{"formula": "Gd5Y11O24", "sg": "P1, #1", "xc": "DFT-r2SCAN", "minimum Y–O interatomic distance [Å]": 2.25, "minimum Gd–O interatomic distance [Å]": 2.27}
{"formula": "PbGe3Te4", "sg": "Cm, #8", "xc": "DFT-HSE06", "average volume per atom [Å3/atom]": 29.6}
{"formula": "Ni2HfGe", "sg": "P63/mmc", "xc": "DFT-r2SCAN", "Drude plasma frequency [eV]": 3.87, "RMS Fermi velocity [×10⁵ m/s]": 3.23, "interconnect figure of merit ρλ [×10⁻¹⁶ Ω m²]": 13.1, "minimum unscreened plasma frequency [eV]": 2.40, "ħω_p (max) [eV]": 4.42, "ρ × λ (best axis) [×10⁻¹⁶ Ω m²]": 11.2}
{"formula": "La13Gd3O24", "sg": "C2, #5", "xc": "DFT-r2SCAN", "stiffness coefficient c46 [GPa]": 0.5}
{"formula": "Fr2ThI6", "sg": "Fm-3m, #225", "xc": "r²SCAN+rVV10", "calculated E_gap [eV]": 3.44}
{"formula": "Co2CrTe6", "sg": "R3", "xc": "DFT-r2SCAN", "Fermi-level DOS including spin-orbit effects [per eV per atom]": 0.64}
{"formula": "BaRh2GaSn", "sg": "I4mm", "xc": "DFT-r2SCAN", "mean Ba Bader volume [Å^3]": 26.3, "mean Rh Bader volume [Å^3]": 22.0, "mean Ga Bader volume [Å^3]": 18.3, "mean Sn Bader volume [Å^3]": 24.9}
{"formula": "YbB2O4Cl", "sg": "P-1", "xc": "DFT-r2SCAN", "magnetic moment at the Yb site [μB]": 0.90, "magnetic moment at the Cl site [μB]": 0.06}
{"formula": "Mg2Ni3Sn2", "sg": "R3m, #160", "xc": "DFT-r2SCAN", "calculated E_gap [eV]": 0.00}
{"formula": "As_Si substitutional impurity at the interface between TiC(111) and 4H-SiC(000-1)", "case": "0.76×10¹⁴ cm⁻²", "xc": "DFT-r2SCAN", "remark": "a nearly equal site gives another shift; the reference site may not be converged; an idealized interface; this method failed its lab check on Si and Ge", "ΔE_seg from 4H-SiC [eV]": -0.25}
{"formula": "(100) Sr4Ir6O19 surface", "sg": "I23, #197", "case": "2 O termination above IrO2", "xc": "DFT-r2SCAN", "directionally averaged tensile surface stress [N/m]": 0.2}
{"formula": "SmAu2Al2", "sg": "P4/nmm, #129", "xc": "DFT-r2SCAN", "bare conduction-electron plasma energy Ep [eV]": 5.39, "lowest principal unscreened plasma frequency [eV]": 4.50, "lowest plasmon energy [eV]": 12.49, "negative of the ratio of the real to the imaginary part of the permittivity at 633 nm": 0.45, "fraction of incident sunlight absorbed by an opaque specimen [%]": 38, "daylight transmittance of a 10 nm film [%]": 38}
{"formula": "C4H8Cl2CoO2", "sg": "C2/c, #15", "case": "temp. 300 K", "xc": "r²SCAN+rVV10", "cubic anharmonic force as a percentage of the harmonic force at classical thermal displacements": 12}
{"formula": "Ca2Ir3Ga9", "sg": "C2/c, #15", "xc": "DFT-r2SCAN", "mean Ca Bader volume [Å^3]": 12.9, "mean Ir Bader volume [Å^3]": 23.3, "mean Ga Bader volume [Å^3]": 15.5}
{"formula": "NaLi2As", "sg": "R3m, #160", "xc": "DFT-PBEsol", "lowest ω_opt(Γ) (< 0 if imaginary) [cm^-1]": 103.4, "average lattice thermal conductivity at 300 K [W/mK]": 2.183, "300 K lattice thermal conductivity (LTC) transverse to the c axis [W/mK]": 2.573, "phonon thermal conductivity along the c-axis at 300 K [W/mK]": 1.402, "direction-averaged lattice contribution to the thermal conductivity at 300 K with every element isotopically pure [W/mK]": 2.187}
{"formula": "Ba3La4O9", "sg": "R3, #146", "xc": "DFT-r2SCAN", "energy of the self-trapped hole level above the valence band maximum [eV]": 1.70, "energy level above the VBM of a hole self-trapped on O [eV]": 1.70}
{"formula": "HfO2", "sg": "Pca21", "case": "K migration by the interstitial mechanism, polar orthorhombic, charge +1", "xc": "DFT-r2SCAN", "migration barrier along [1 0 0] [eV]": 1.64, "two-dimensional migration barrier ΔEm in the (0 1 0) plane (upper limit) [eV]": 1.75, "upper limit on E_mig for 3D diffusion [eV]": 2.47}
{"formula": "SiC", "sg": "P3m1", "experimental value": "SiC (3C, F-43m): Debye temperature = 1200 K (300 K); SiC (β, F-43m): zone-centre LO phonon = 970 cm⁻¹", "xc": "DFT-r2SCAN", "ω_max [cm^-1]": 979, "frequency of the uppermost LO branch as q → 0 [cm^-1]": 979, "arithmetic mean of the phonon frequencies [cm^-1]": 602, "Debye temperature θD from the average phonon frequency [K]": 1155, "maximum phonon gap [cm^-1]": 105, "zero-point vibrational energy (ZPVE) [meV per atom]": 112.0}
{"formula": "AgMgGaTe3", "sg": "Cm", "xc": "G0W0 with spin-orbit coupling", "calculated E_gap [eV]": 1.19}
{"formula": "PtAl(100) grown on AlGaN2(110) [wurtzite (10-10)], fit 2", "xc": "r²SCAN+rVV10", "remark": "this method failed a lab check: work of separation", "W_sep [J m-2]": 2.27}
{"formula": "LuTa7O19", "sg": "P-6c2, #188", "xc": "DFT-r2SCAN", "O 2p orbital occupancy per atom": 4.9, "VBM-referenced center of mass of the occupied O 2p partial DOS [eV]": -2.39}
{"formula": "Mn2Pd3Sb", "sg": "P-3m1, #164", "xc": "r²SCAN+SOC", "magnetocrystalline anisotropy energy per unit volume [MJ/m³]": 0.0085, "MCA energy [meV per magnetic atom]": 0.0026, "spin magnetization μ₀M [T]": 0.53}
{"formula": "SrCd2As2", "sg": "P-3m1, #164", "xc": "r²SCAN+rVV10", "shear modulus G [GPa]": 32.6, "modulus of elasticity [GPa]": 81.7, "lateral contraction ratio ν": 0.25, "ρ [g/cm³]": 6.04, "bulk modulus −V(∂P/∂V) [GPa]": 55.0, "A^U": 0.13}
{"formula": "Hf4In5Al2", "sg": "P2/m, #10", "xc": "DFT-r2SCAN", "Fermi-level DOS including spin-orbit effects [per eV per atom]": 0.47}
{"formula": "AgNiFeF6", "sg": "P-31c, #163", "xc": "r²SCAN+U", "square root of the c-axis mean-square displacement (MSD) of Ag at 298 K [Å]": 0.112, "√⟨u_⊥c²⟩ of Ag at 298 K [Å]": 0.130, "square root of the c-axis mean-square displacement (MSD) of Ni at 298 K [Å]": 0.129, "√⟨u_⊥c²⟩ of Ni at 298 K [Å]": 0.096, "square root of the c-axis mean-square displacement (MSD) of Fe at 298 K [Å]": 0.128, "√⟨u_⊥c²⟩ of Fe at 298 K [Å]": 0.095}
{"formula": "W3O8", "sg": "Pbam", "xc": "r²SCAN+U", "remark": "metallic, and in good metals electrons carry most of the heat", "K/G": 2.11, "longitudinal sound velocity [km s⁻¹]": 6.25, "transverse acoustic velocity [km s⁻¹]": 3.37, "average sound velocity [km s⁻¹]": 3.76, "Debye characteristic temperature [K]": 479, "κ_min [W/mK]": 1.3}
{"formula": "Eu3Bi4S9", "sg": "Pnma, #62", "xc": "r²SCAN+rVV10", "net magnetization [T]": 0.60, "spin polarization at EF [%]": 91}
{"formula": "AgZnInSe3", "sg": "Cm, #8", "xc": "r²SCAN+rVV10 and r²SCAN", "remark": "signs depend on the cell's orientation", "piezoelectric modulus e11 [C m⁻²]": 0.22, "piezoelectric modulus e12 [C m⁻²]": -0.03, "piezoelectric modulus e13 [C m⁻²]": -0.13, "piezoelectric modulus e15 [C m⁻²]": -0.09, "piezoelectric modulus e24 [C m⁻²]": 0.09, "piezoelectric modulus e26 [C m⁻²]": -0.03}
{"formula": "TlBiS4", "sg": "Pcca, #54", "case": "temperature: 900, bands: hse06, carriers: electrons, doping: 19", "xc": "r²SCAN's bands fitted to HSE06's (with spin-orbit coupling)", "SOC-included HSE06 gap of the input bands [eV]": 0.51}
{"formula": "MgLa2TiO6", "sg": "R-3, #148", "experimental value": "MgLa2TiO6 (P21/c): volume = 12.10 Å³/atom (diffraction)", "xc": "SevenNet-l3i5 (machine-learned potential)", "average volume per atom [Å3/atom]": 12.4}
{"formula": "ordered Cd0.75Zn0.25S", "sg": "P-43m, #215", "case": "H interstitial defect", "xc": "DFT-HSE06", "remark": "further charges may be stable", "E(+/-) - E_VBM [eV]": 2.21, "E_CBM - E(+/-) [eV]": 0.12}
{"formula": "Ho4RhCd", "sg": "F-43m, #216", "xc": "DFT-r2SCAN", "perceptual lightness L*": 78, "colour parameter a*": -2, "CIELAB b*": -5, "C*": 5}